Compound, Space group, Case, Method, Computed smallest direct gap [eV], measured
lithium platinate, C2/m, +0.75% strain applied along the [100] axis, B3LYP, 4.106, unstrained Li2PtO3 (C2/m): band gap = 2.3 eV (UV-visible reflectance)